DFT results

## MnOCl₂ (Immm, no. 71)
r2SCAN+rVV10 results
calculated smallest direct band-gap energy Eg,dir: 0.39 eV

## marcasite iron ditelluride(001) slab, 11.5 Å film
DFT (PBEsol) results
remark: doubtful
average DOS within approximately ±0.2 eV of the Fermi level: 0.711 states/eV per atom

## Be₂BrF₃ (C2, no. 5)
r2SCAN meta-GGA results
mass per unit volume: 2.68 g/cm^3
decomposition energy (negative if stable): 23 meV atom⁻¹

## AlSb (F-43m), +1% biaxial strain in the (001) plane
PBEsol on HSE06 bands with spin–orbit coupling results
μn (directional avg., T = 300 K): 539.2 cm2/V·s
directionally averaged electron mobility in the plane of the applied strain at room temperature: 722.0 cm2/V·s
300 K electron mobility, perpendicular to the plane of strain: 173.6 cm2/V·s
μh (300 K, directional average): 693.8 cm2/V·s
average μh in the strain plane at room temperature: 601.3 cm2/V·s
μp normal to the strained plane at room temperature: 878.8 cm2/V·s
expt.: unstrained AlSb (ZnS type, F-43m): electron mobility = 200 cm²/(V s); unstrained AlSb (cubic, F-43m): hole mobility = 420 cm²/(V s) (300 K)

## Ba2SrY4O9 (R3)
r2SCAN meta-GGA results
mass per unit volume: 5.36 g/cm^3
cohesive energy: 6.47 eV per atom

## ZrTiAs (P-62m, no. 189)
DFT (PBEsol) results
mass per unit volume: 6.90 g/cm^3
electronic DOS g(EF): 0.73 per eV per atom

## RuOsSi2 (Fm-3m)
DFT (PBEsol) results
net spin moment: 0.00 μ_B/atom

## LiRuAl2 (Fm-3m)
r2SCAN meta-GGA results
average volume per atom: 13.4 Å3/atom

## Na₃LaS₃ (Pm-3m, no. 221)
r2SCAN+rVV10 results
mass per unit volume: 2.68 g/cm^3
cohesive energy: 4.10 eV per atom

## Ba₃ZrTe₅ (P6₃/mcm, no. 193)
DFT (PBE) results
average volume per atom: 34.8 Å3/atom

## Y₂Ni₂I (P-6m2, no. 187)
r2SCAN+rVV10 results
remark: the magnetic order is undecided
net spin moment: 0.05 μ_B/atom

## LaBiO₂Se (I4mm, no. 107)
r2SCAN, of the electrons alone, at long wavelengths results
index of refraction (n): 2.762
birefringence: 0.192

## La₂SbI₂ (R-3m, no. 166)
r2SCAN+rVV10 results
average volume per atom: 39.1 Å3/atom

## KTaN2 (I-42d), temperature: 300, bands: hse06, carriers: holes, doping: 19
perturbation theory (r2SCAN) results
optical dielectric constant (AMSET input): 5.1

## Ga₃SbSe₂Br₂ (Imm2, no. 44)
DD-r2SCANH with spin-orbit coupling results
energy by which the lowest direct gap exceeds the band gap with the DD-r2SCANH functional: 0.00 eV

## ordered Mg₀.₅Zn₀.₅Se (R-3m, no. 166), -3.6% uniaxial strain along [0001]
DFT (PBEsol) results
cell length a: 3.827 Å
c: 17.92 Å
mass per unit volume: 5.428 g/cm^3
mean nearest-neighbour distance: 2.651 Å
d_min(Mg–first shell): 2.700 Å
longest Mg–X distance (X = first-shell neighbor): 2.700 Å

## HfSnS4 (I-4)
DFT (PBEsol) results
total (electronic + ionic) dielectric constant: 9.4

## β-gallia (C2/m, no. 12)
r2SCAN meta-GGA results
mass per unit volume: 5.93 g/cm^3
decomposition energy (negative if stable): -343 meV atom⁻¹
cohesive energy: 4.93 eV per atom
expt.: density = 5.863 g/cm³ (β), cohesive energy = 4.94 eV per atom (heats of formation)

## KMgAlF₆ (Imma, no. 74)
r2SCAN meta-GGA results
mass per unit volume: 2.78 g/cm^3
decomposition energy (negative if stable): 2 meV atom⁻¹
cohesive energy: 4.98 eV per atom

## CuMgAs (P4/nmm, no. 129)
revTPSS results
average volume per atom: 16.7 Å3/atom
expt.: volume = 16.31 Å³/atom (diffraction)

## LiGdS₂ (R-3m, no. 166)
r2SCAN meta-GGA results
incompressibility: 49 GPa

## Cs₂LaYS₄ (R-3m, no. 166)
r2SCAN meta-GGA results
average volume per atom: 31.0 Å3/atom

## KLi₂Sb (Fm-3m, no. 225)
DFT (PBEsol) results
average volume per atom: 22.6 Å3/atom

## LaRhC2 (P41)
r2SCAN meta-GGA results
net spin moment: 0.00 μ_B/atom